DFT results

compound  symmetry  system  theory  remark  result  measured
Rb2Ni3S4  Fmmm  -  r²SCAN  -  shear modulus 12.8 GPa; Young's modulus 33.5 GPa; Poisson ratio 0.31; density 3.93 g/cm³; hydrostatic bulk modulus 23.9 GPa; universal anisotropy index 2.3  -
AlPd₂Sr  P6₃/mmc  -  r²SCAN  -  bulk modulus 61 GPa  -
AlNdGe₂O₇  P2₁/c  at 300 K  r²SCAN  -  frequency below which heat is carried in 100 nm grains (50%) 70 cm-1; frequency below which heat is carried in 100 nm grains (90%) 183 cm-1  -
BaSb₂O₆ (barium metaantimonate)  P4/mmm  -  GGA-PBEsol  -  volume 14.2 Å³ per atom  BaSb2O6 (P-31m): volume 15.59 Å³/atom (294 K, diffraction)
K2PbUSe4  P2/m  -  r²SCAN+rVV10  -  calculated band gap 0.68 eV  -
CoPd3Si8  Cmmm  on the lattice of CoNi3Si8  r²SCAN+SOC  -  density of states within about 0.4 eV of the Fermi level 0.108 states/eV per atom  -
PdTaTiHf  P4mm  (110) surface plane, 11.4 Å film  HSE  doubtful: it includes the strain energy of another functional's geometry  surface energy 2.11 J/m²  -
Sn₆Nb₆Tb  P6/mmm  -  r²SCAN  -  colour CIELAB (L*) 75; colour CIELAB (a*) 2; colour CIELAB (b*) 3; colour CIELAB (C*) 4  -
ScRuGa  Imma  (011) surface, ending in RuGa2 over Sc  r²SCAN  -  work function 4.66 eV  -
RbSi₃BP₄  P2₁/m  -  vdW-DF-cx  -  density 2.53 g/cm³; energy above competing phases 47 meV/atom  -
CoP₄O₁₁ (cobalt ultraphosphate)  P2₁/c  -  r²SCAN+U  -  site moments (Co) 2.66 μB  -
C₁₂H₁₂N₄O₄Zn  P-1  -  HSE  -  calculated band gap 4.30 eV  -
ScErO₂  R-3m  -  PET-OMat-S (machine-learned potential)  without LO-TO splitting  top optical phonon 628 cm⁻¹  -
Y(SH)S  P21/m  -  r²SCAN  -  mean electron mass 1.10 electron masses  -
Rh₃Zr₂Ge  P6₃/mmc  -  r²SCAN  -  electrons per atom (filled shells, Zr 4d) 2.9; band centre from the Fermi level (filled shells, Zr 4d) -2.57 eV; electrons per atom (filled shells, Rh 4d) 8.3; band centre from the Fermi level (filled shells, Rh 4d) -3.04 eV; electrons per atom (filled shells, Ge 4s) 1.3; band centre from the Fermi level (filled shells, Ge 4s) -9.74 eV  -
vacancy-ordered double perovskite Cs2PtCl6  Fm-3m  electrons  r²SCAN + SOC  -  Seebeck coefficient at 300 K (doping 1e+18 per cm³) -570 μV/K; Seebeck coefficient at 300 K (doping 1e+19 per cm³) -373 μV/K; Seebeck coefficient at 300 K (doping 1e+20 per cm³) -186 μV/K; Seebeck coefficient at 300 K (doping 1e+21 per cm³) -54 μV/K  -
I4/mmm Ca₄As₂O(001) grown on Fd-3m MgSc₂S₄(100)  -  -  r²SCAN+rVV10  -  shortest distance across 2.60 Å  -
LiKO  F-43m  -  rSCAN  -  hole mass (harmonic mean over directions) 5.872 m_e  -
GaCa₂AgS₄  Pmn2₁  -  HSE  -  calculated smallest direct gap 3.271 eV  -
In₄Ba₅Te₄S₇  Imm2  -  DFT-LDA  -  energy of formation -1.35 eV per atom  -
Na2TlYBr6  R3  -  r²SCAN+rVV10 shifted to the HSE06 gap  -  refractive index at 589 nm (across c) 1.90; refractive index at 589 nm (along c) 1.89  -
CrPSe2S2  C2/m  at 300 K  r²SCAN+rVV10  -  lattice thermal conductivity within one 100 nm grain (a) 6.2 W/(m K); lattice thermal conductivity within one 100 nm grain (b) 4.8 W/(m K); lattice thermal conductivity within one 100 nm grain (c) 0.82 W/(m K)  -
anatase TiO2  I41/amd  interstitial H  r²SCAN with HSE06 band edges  -  transition level below conduction band (+1/0) 0.00 eV  -
Ca6As2NS  P21/c  -  r²SCAN  -  quadrupole coupling size (N) 0.718 MHz; highest NQR line (N) 0.681 MHz; field gradient Vzz (S) -2.58 ×10²¹ V/m²; field gradient's asymmetry (S) 0.91; quadrupole coupling size (S) 4.33 MHz; highest NQR line (S) 2.44 MHz  -